DFT results

thortveitite-type Cd2As2O7; r²SCANh; E_form -1.43 eV/atom
Co3SrGe2 [P63/mmc, no. 194]; r²SCAN; cell volume per atom 17.0 Å^3/atom
ZnTiLa2Sb2O2 [P-4m2, no. 115]; HSE; electronic DOS in a window of about ±0.2 eV centered on the Fermi energy 0.417 states/eV per atom; Hill-averaged shear modulus GH 37.49 GPa; Young's modulus (Voigt–Reuss–Hill average) 95.95 GPa; c11 142.2 GPa; c12 47.95 GPa; c13 51.39 GPa
Zr79Si8B13 glass; r²SCAN (remark: a learned potential made the glass); mass density ρm 6.193 g/cm³; mean coordination number 11.833; bond length (mean) 3.063 Å; per-atom formation energy -0.168 eV/atom
Ru3Zr2Hf [P4/mmm, no. 123], uniaxial strain ε = -4.5% along [001]; HSE; lowest q = 0 optical phonon frequency ν_opt (minus sign if imaginary) 85.18 cm-1
IrLaSr2O6 [R-3, no. 148]; r²SCAN; Pugh ratio (K/G) 3.24; speed of longitudinal sound waves 5.20 km s⁻¹; speed of sound (transverse waves) 2.43 km s⁻¹; average sound velocity 2.74 km s⁻¹; Debye temp. 332 K; minimum lattice thermal conductivity 0.93 W/m-K
AuPtY [Cmcm, no. 63]; r²SCAN; cell volume per atom 20.7 Å^3/atom
Al2InScCu4S4Se4 [C2, no. 5]; PET-OMat-S (machine-learned potential); B0 66 GPa
TiPbS3 [Pnma, no. 62]; r²SCAN; cell volume per atom 22.1 Å^3/atom
Ga2MgO4 [Cmcm, no. 63]; SevenNet-0 (machine-learned potential); E_form -2.07 eV/atom
NiTl2Br5 [I4mm, no. 107]; SevenNet-l3i5 (machine-learned potential) (remark: doubtful: it relaxed to a cell whose proportions differ from the given one's by over 8%); lowest q = 0 optical phonon frequency ν_opt (minus sign if imaginary) 20.90 cm-1
monoclinic Ga2O3, (N_O–H_i) defect complex; r²SCAN; pairing energy (isolated defects minus complex) for N_O^2+ + H_i^1+ -> (N_O–H_i)^3+ -0.57 eV; pairing energy (isolated defects minus complex) for N_O^1+ + H_i^1+ -> (N_O–H_i)^2+ -0.22 eV; pairing energy (isolated defects minus complex) for N_O^1- + H_i^1+ -> (N_O–H_i)^0 1.56 eV
Ir4Ni3Mo2 [C2/m, no. 12]; r²SCAN; worst-axis resistivity scaling figure of merit ρ0 × λ 11.4 ×10⁻¹⁶ Ω m²; transport spin polarization 2 %
Ni5O12As2 [C2, no. 5], neutral V_As center, As-rich; r²SCAN+U; defect formation enthalpy ΔHf 7.57 eV
wurtzite GaN [P63mc, no. 186], (As_N–Ga_i) defect complex; HSE; magnetic moment (q = +3) 0 μB; magnetic moment (q = +1) 0 μB
SnIn4Mg [C2/c, no. 15]; r²SCAN; nearest-neighbour In–In distance 3.08 Å; nearest-neighbour bond length d(Mg–Sn) 3.10 Å
La4CuIn [P4/mmm]; GGA-PBEsol; Hill-averaged shear modulus GH 10.02 GPa; Young's modulus (Voigt–Reuss–Hill average) 26.46 GPa; c11 59.97 GPa; c12 27.39 GPa; c13 28.83 GPa; c33 21.55 GPa
CuLiO [I4/mmm, no. 139], Mg_Li center, Δμ at the growth limit of lowest defect ΔHf; r²SCAN with HSE06 band edges; midgap formation energy 1.91 eV
Mo2Sr5N7 [P-1, no. 2]; r²SCAN; band-gap shift per unit pressure 8.6 meV/GPa; calculated volumetric deformation potential of the energy gap -0.58 eV; calculated dE_g^dir/d ln V -0.58 eV; bulk modulus (K) 67.8 GPa
Ta2ZrN [P4/nmm, no. 129]; r²SCAN; ΔSC 0.30 meV; spread in the pairing gap Δ 63 %; London magnetic penetration depth 53 nm; coherence length 200 nm; electronic heat capacity coefficient renormalised by electron-phonon coupling 9.2 mJ/(K² mol of formula units); N(EF) for both spins 0.62 per eV per atom
Hg3Ba5 [P63/mcm, no. 193], wavelength: 555, thickness: 10; r²SCAN, for the best-conducting or the mean polarisation (remark: above a zero of ε1 at 0.80 eV that is too damped to count); first plasmon energy Ep (best-conducting or mean polarisation) 6.83 eV
Zr2NiSi [P21/m]; r²SCAN; single-crystal elastic constant C44 94.8 GPa; single-crystal elastic constant C55 67.4 GPa; single-crystal elastic constant C66 88.5 GPa; single-crystal elastic constant C15 -6.1 GPa; single-crystal elastic constant C25 -10.4 GPa; single-crystal elastic constant C35 14.9 GPa
SrAl2O(BO3)2 [R-3c]; r²SCAN; cell volume per atom 13.9 Å^3/atom [observed: volume 13.76 Å³/atom (diffraction)]
Cu2AlBSe4 [I-4]; r²SCAN (remark: signs depend on the cell's orientation); linear electrooptic coefficient r51 (electronic only) 0.76 pm/V; linear electrooptic coefficient r13 (electronic only) 0.76 pm/V; linear electrooptic coefficient r41 (electronic only) 0.17 pm/V; linear electrooptic coefficient r63 (electronic only) 0.17 pm/V
Ru11Si5 [Pm-3m, no. 221]; optB88-vdW (remark: doubtful: it includes the strain energy of another functional's geometry); E_form -0.06 eV/atom
PbMo6Se8 [R-3]; r²SCAN; Se 4p-band center vs. EF (occupied states) -3.30 eV
VSrGe3 [P63/mmc, no. 194]; r²SCAN; V NQCC (absolute value) 2.86 MHz; frequency of the uppermost V NQR line 0.612 MHz; principal EFG component Vzz at the Ge site 3.58 ×10²¹ V/m²; asymmetry parameter η of the Ge EFG tensor 0.46; Ge NQCC (absolute value) 17.0 MHz; frequency of the uppermost Ge NQR line 2.78 MHz
orthorhombic SiAs2; r²SCAN+rVV10; vibrational free energy at 50 K 41 meV atom⁻¹; vibrational free energy at 100 K 38 meV atom⁻¹; vibrational free energy at 200 K 22 meV atom⁻¹; vibrational free energy at 298 K -4 meV atom⁻¹; vibrational free energy at 600 K -125 meV atom⁻¹; vibrational free energy at 1000 K -342 meV atom⁻¹
Pd6NiMg5 [Immm, no. 71]; r²SCAN; net magnetization 0.06 μB/atom
AlTi3 [P63/mmc, no. 194], -1.2% (10-10) biaxial strain; r²SCAN; length of lattice vector c 4.575 Å; mass per unit volume 4.340 g/cm³; ⟨dNN⟩ 2.794 Å; shortest center-to-vertex distance in the Al coordination polyhedron 2.794 Å; longest Al bond length in the first coordination shell 2.894 Å; strain component in the direction normal to (10-10) 0.991 % [observed: unstrained AlTi3 (DO19, P63/mmc): a = 5.78, c = 4.63 Å; unstrained AlTi3 (P63/mmc): density 4.3 g/cm³ (stoichiometric binary)]
Cd5S3Te2 [I-4m2, no. 119]; LDA; cell volume per atom 27.6 Å^3/atom
SmSF [P4/nmm, no. 129]; vdW-DF2; electronic DOS in a window of about ±0.2 eV centered on the Fermi energy 1.904 states/eV per atom; spin polarization near EF 98.78 %; maximum atom-resolved spin moment 5.077 μB